First-principles data

Formula & Space group & Method & Remark & Heat of formation [eV atom⁻¹] & experiment \\
\hline
Sr2Fe2O5 & I4/mmm & r2SCAN+rVV10 & - & -2.32 & Sr2Fe2O5 (Ima2): formation enthalpy = -509.6 kcal/mol (298 K) \\
LiRhTiO$_4$ & Imma & r2SCAN+rVV10 & - & -2.30 & - \\
NaAu$_2$ & Fd-3m & r²SCAN & doubtful: it includes the strain energy of another functional's geometry & -0.40 & - \\
K$_8$GdBi & P4/nmm & r²SCAN & - & -0.19 & - \\
zinc-blende CdS & F-43m & MACE-MPA-0+D3(BJ) (machine-learned potential) & - & -0.68 & formation enthalpy = -147.6 kJ/mol (powder, 298 K, oxide melt drop solution calorimetry) \\
RbInS2 & I-42d & r2SCAN+rVV10 & - & -1.13 & - \\
BaLaAuSn & F-43m & PBE & - & -0.68 & - \\
CaZnSb & P6$_3$/mmc & r²SCAN & - & -0.79 & - \\
Ge$_5$C$_3$ & P-43m & PBEsol & - & 0.59 & - \\
sulvanite Cu3NbSe4 & P-43m & PBE & - & -0.53 & - \\
Ta$_2$RuCu & I4/mmm & r²SCAN & - & -0.09 & - \\
CaBe(BH$_4$)$_4$ & P-4 & r2SCAN+rVV10 & - & -0.23 & - \\
NaAlF$_4$ & Cmcm & r²SCAN & - & -3.61 & - \\
Ac$_2$CdO$_2$S$_2$ & P-4m2 & r²SCAN & - & -2.65 & - \\
Ag$_4$NiPd$_3$F$_{12}$ & R3 & r2SCAN+U & - & -1.45 & - \\
USc$_2$Rh$_5$B$_2$ & P4/mbm & r²SCAN & - & -0.76 & - \\
β-Mg2P2O7 & C2/m & r²SCAN & - & -2.78 & - \\
BeAl$_2$Si$_2$ & I-42d & PBE & - & 0.21 & - \\
NaGeP & P6$_3$mc & r2SCAN+rVV10 & - & -0.36 & - \\
BaHfCl$_6$ & P4$_2$/m & r2SCAN+rVV10 & - & -2.50 & - \\
Ag$_2$Re$_4$O$_{13}$ & I4/mmm & r²SCAN & - & -1.43 & - \\
Pt$_8$Pb & I4/mmm & r²SCAN & - & -0.01 & - \\
InOBr & Pmmn & optB86b-vdW & - & -1.33 & - \\
AcCuSnSe$_3$ & Cmcm & r2SCAN+rVV10 & - & -1.14 & - \\